Am$_2$O$_2$At (No. 12) by r2SCAN => convex hull distance ΔE$_{hull}$ 0.0 meV atom⁻¹, total DOS at the Fermi energy 0.41 per eV per atom, γ$_{bare}$ 4.85 mJ/(mol K²), ρ$_{calc}$ 10.35 g cm⁻³, E$_{form}$ (SOC) -2.660 eV atom⁻¹
NiWP$_8$ (No. 163) by r2SCAN => convex hull distance ΔE$_{hull}$ 15 meV atom⁻¹, crystal binding energy relative to isolated atoms 4.24 eV atom⁻¹, total DOS at the Fermi energy 0.17 per eV per atom, γ$_{bare}$ 3.9 mJ/(mol K²), ρ$_{calc}$ 5.53 g cm⁻³, E$_{form}$ (SOC) -0.259 eV atom⁻¹
MgGeN$_2$ (No. 156) by PBEsol => lowest optical-branch frequency at the BZ center (negative for an imaginary mode) 153.9 cm⁻¹, mean linear thermal expansivity at 300 K 5.196 ppm/°C, linear thermal expansion coefficient perpendicular to the c axis at 300 K 5.827 ppm/°C, linear thermal expansivity along c at 300 K 3.935 ppm/°C, Gruneisen gamma at 300 K 0.887, C$_p$(300 K) 70.68 J/(mol K)
IrBa$_4$O$_6$ (No. 167) by r2SCAN => 300 K volume 17.66 Å³ per atom, theoretical density at a temperature of 300 K 7.16 g cm⁻³, bulk modulus K$_0$ in the static approximation 87 GPa, bulk modulus K at T = 0 K 85 GPa, bulk modulus K at T = 300 K 82 GPa, constant-pressure heat capacity at 300 K 243 J/(mol K)
InNi$_3$ (No. 194), -2.4% uniaxial deformation along [0001] by PBEsol+DMFT => Sommerfeld coefficient 28.008 mJ/(mol K²); vs experimental value: InNi3 (P63/mmc): Sommerfeld coefficient 51.6 mJ/(mol K²) (with the phonons' share taken from Ni₃Sn, at a low temperature, from the heat capacity, on a sintered polycrystal)
Pb$_3$Ni$_2$IrLa$_3$ (No. 189) by PBEsol+DMFT => Sommerfeld coefficient 12.312 mJ/(mol K²)
BiSn (No. 12) by r2SCAN+rVV10 => convex hull distance ΔE$_{hull}$ 90 meV atom⁻¹, crystal binding energy relative to isolated atoms 2.92 eV atom⁻¹, total DOS at the Fermi energy 0.47 per eV per atom, γ$_{bare}$ 2.24 mJ/(mol K²), ρ$_{calc}$ 8.95 g cm⁻³, E$_{form}$ (SOC) 0.100 eV atom⁻¹
NH4CsF2 (Pnma) by r2SCAN => C$_V$ at 50 K 40.8 J/(mol K), C$_V$ at 100 K 68.0 J/(mol K), C$_V$ at 200 K 94.4 J/(mol K), C$_V$ at 298 K 108.0 J/(mol K), C$_V$ at 600 K 134.4 J/(mol K), C$_V$ at 1000 K 158.4 J/(mol K)
Ni$_{13}$Tb$_3$B$_2$ (No. 191) by r2SCAN => convex hull distance ΔE$_{hull}$ 3 meV atom⁻¹, total DOS at the Fermi energy 0.52 per eV per atom, γ$_{bare}$ 22.0 mJ/(mol K²), ρ$_{calc}$ 9.30 g cm⁻³, total magnetization excluding 4f moments 0.00 μB per formula unit
Nb$_5$Ta$_2$Ti$_2$ (No. 2) by r2SCAN => convex hull distance ΔE$_{hull}$ 24 meV atom⁻¹, crystal binding energy relative to isolated atoms 6.36 eV atom⁻¹, total DOS at the Fermi energy 1.44 per eV per atom, γ$_{bare}$ 30.51 mJ/(mol K²), ρ$_{calc}$ 9.55 g cm⁻³, E$_{form}$ (SOC) 0.019 eV atom⁻¹
VS4Br (C2/c) by r2SCAN+rVV10 => convex hull distance ΔE$_{hull}$ 90 meV atom⁻¹, crystal binding energy relative to isolated atoms 3.66 eV atom⁻¹, total DOS at the Fermi energy 0.05 per eV per atom, γ$_{bare}$ 0.78 mJ/(mol K²), ρ$_{calc}$ 3.21 g cm⁻³
AuTa$_3$C$_2$ (No. 194) by r2SCAN => convex hull distance ΔE$_{hull}$ 54 meV atom⁻¹, crystal binding energy relative to isolated atoms 7.62 eV atom⁻¹, total DOS at the Fermi energy 0.30 per eV per atom, γ$_{bare}$ 4.20 mJ/(mol K²), ρ$_{calc}$ 15.52 g cm⁻³, E$_{form}$ (SOC) -0.546 eV atom⁻¹
La$_2$BaF$_8$ (No. 12) by r2SCAN => vibrational entropy S$_{vib}$ at T = 50 K 34 J/(mol K), vibrational entropy S$_{vib}$ at T = 100 K 102 J/(mol K), vibrational entropy S$_{vib}$ at T = 200 K 230 J/(mol K), vibrational entropy S$_{vib}$ at T = 298 K 323 J/(mol K), vibrational entropy S$_{vib}$ at T = 600 K 505 J/(mol K), vibrational entropy S$_{vib}$ at T = 1000 K 642 J/(mol K)
Mo$_3$CrC$_2$N$_2$ (No. 187) by PBEsol+DMFT => Sommerfeld coefficient 9.640 mJ/(mol K²)
Ti2TaRh3 (P4/mmm) by r2SCAN => convex hull distance ΔE$_{hull}$ 41 meV atom⁻¹, crystal binding energy relative to isolated atoms 6.30 eV atom⁻¹, total DOS at the Fermi energy 1.01 per eV per atom, γ$_{bare}$ 14.28 mJ/(mol K²), ρ$_{calc}$ 10.81 g cm⁻³, E$_{form}$ (SOC) -0.694 eV atom⁻¹
Al$_5$Zn$_2$Ag$_4$ (No. 12) by r2SCAN => convex hull distance ΔE$_{hull}$ 32 meV atom⁻¹, crystal binding energy relative to isolated atoms 2.95 eV atom⁻¹, total DOS at the Fermi energy 0.19 per eV per atom, γ$_{bare}$ 5.1 mJ/(mol K²), ρ$_{calc}$ 6.38 g cm⁻³
Cr3O5(OH) (Cm) by r2SCAN+U => convex hull distance ΔE$_{hull}$ 3 meV atom⁻¹, total DOS at the Fermi energy 0.17 per eV per atom, γ$_{bare}$ 4.0 mJ/(mol K²), ρ$_{calc}$ 4.55 g cm⁻³
In$_2$RuLa$_8$ (No. 12) by r2SCAN => convex hull distance ΔE$_{hull}$ 32 meV atom⁻¹, crystal binding energy relative to isolated atoms 4.23 eV atom⁻¹, total DOS at the Fermi energy 0.89 per eV per atom, γ$_{bare}$ 23.0 mJ/(mol K²), ρ$_{calc}$ 6.87 g cm⁻³
BeZnGe$_2$N$_4$ (No. 82) by r2SCAN => vibrational entropy S$_{vib}$ at T = 50 K 3.2 J/(mol K), vibrational entropy S$_{vib}$ at T = 100 K 20.0 J/(mol K), vibrational entropy S$_{vib}$ at T = 200 K 64.0 J/(mol K), vibrational entropy S$_{vib}$ at T = 298 K 108.0 J/(mol K), vibrational entropy S$_{vib}$ at T = 600 K 216.8 J/(mol K), vibrational entropy S$_{vib}$ at T = 1000 K 311.2 J/(mol K)
AlIrLa$_4$ (No. 216) by r2SCAN => convex hull distance ΔE$_{hull}$ 4 meV atom⁻¹, crystal binding energy relative to isolated atoms 4.92 eV atom⁻¹, total DOS at the Fermi energy 0.98 per eV per atom, γ$_{bare}$ 13.86 mJ/(mol K²), ρ$_{calc}$ 7.26 g cm⁻³, E$_{form}$ (SOC) -0.501 eV atom⁻¹
Y$_3$Ge$_4$ (No. 63) by r2SCAN => convex hull distance ΔE$_{hull}$ 0.0 meV atom⁻¹, crystal binding energy relative to isolated atoms 4.85 eV atom⁻¹, total DOS at the Fermi energy 0.28 per eV per atom, γ$_{bare}$ 4.62 mJ/(mol K²), ρ$_{calc}$ 5.97 g cm⁻³
SrBi (C2/m) by r2SCAN+rVV10 => convex hull distance ΔE$_{hull}$ 75 meV atom⁻¹, crystal binding energy relative to isolated atoms 3.19 eV atom⁻¹, total DOS at the Fermi energy 0.21 per eV per atom, γ$_{bare}$ 0.98 mJ/(mol K²), ρ$_{calc}$ 6.74 g cm⁻³, E$_{form}$ (SOC) -0.944 eV atom⁻¹
Rh2AgZn3 (Cmmm), (010) surface, 6.3 Å film by PBEsol+DMFT => Sommerfeld coefficient 4.398 mJ/(mol K²)
NiFeCaAs$_2$, (100)-oriented film, t ≈ 8 Å, outermost As atoms replaced with P by PBEsol+DMFT => Sommerfeld coefficient 23.670 mJ/(mol K²)
Zn$_3$AuAg$_4$Ba$_2$ (No. 115) by r2SCAN => convex hull distance ΔE$_{hull}$ 75 meV atom⁻¹, crystal binding energy relative to isolated atoms 2.59 eV atom⁻¹, total DOS at the Fermi energy 0.45 per eV per atom, γ$_{bare}$ 10.6 mJ/(mol K²), ρ$_{calc}$ 7.73 g cm⁻³, E$_{form}$ (SOC) -0.248 eV atom⁻¹
ZrCoGe (Pnma), (100) surface, 13.0 Å film by PBEsol+DMFT => Sommerfeld coefficient 6.393 mJ/(mol K²)
NaMg(SO$_4$)F·2H$_2$O (No. 11) by r2SCAN => vibrational entropy S$_{vib}$ at T = 50 K 15 J/(mol K), vibrational entropy S$_{vib}$ at T = 100 K 56 J/(mol K), vibrational entropy S$_{vib}$ at T = 200 K 141 J/(mol K), vibrational entropy S$_{vib}$ at T = 298 K 214 J/(mol K), vibrational entropy S$_{vib}$ at T = 600 K 381 J/(mol K), vibrational entropy S$_{vib}$ at T = 1000 K 526 J/(mol K)
TaRu2 (Cmmm) by r2SCAN => convex hull distance ΔE$_{hull}$ 90 meV atom⁻¹, crystal binding energy relative to isolated atoms 7.12 eV atom⁻¹, total DOS at the Fermi energy 0.95 per eV per atom, γ$_{bare}$ 6.69 mJ/(mol K²), ρ$_{calc}$ 14.18 g cm⁻³, E$_{form}$ (SOC) -0.271 eV atom⁻¹
a-Fe–Ni–B (64 at.% Fe, 10 at.% Ni and 26 at.% B) by r2SCAN (remark: a learned potential made the glass) => phonon entropy S$_{ph}$ (T = 300 K) 2.83 k_B per atom, ZPE 52.6 meV atom⁻¹
Al$_6$Cu$_6$Ca (No. 71) by r2SCAN => convex hull distance ΔE$_{hull}$ 12 meV atom⁻¹, crystal binding energy relative to isolated atoms 3.93 eV atom⁻¹, total DOS at the Fermi energy 0.28 per eV per atom, γ$_{bare}$ 8.5 mJ/(mol K²), ρ$_{calc}$ 5.19 g cm⁻³
Ir$_3$Ce$_2$Si$_5$ (No. 72) by r2SCAN => convex hull distance ΔE$_{hull}$ 0.0 meV atom⁻¹, crystal binding energy relative to isolated atoms 6.30 eV atom⁻¹, total DOS at the Fermi energy 0.57 per eV per atom, γ$_{bare}$ 13.4 mJ/(mol K²), ρ$_{calc}$ 9.73 g cm⁻³, E$_{form}$ (SOC) -1.033 eV atom⁻¹
Ni$_3$Te$_2$ (No. 11) by a learned potential, quasi-harmonic to first order, at constant pressure, on a structure that the potential relaxed and DFT didn't => constant-pressure heat capacity at 300 K from a machine-learning potential 121.5 J/(mol K)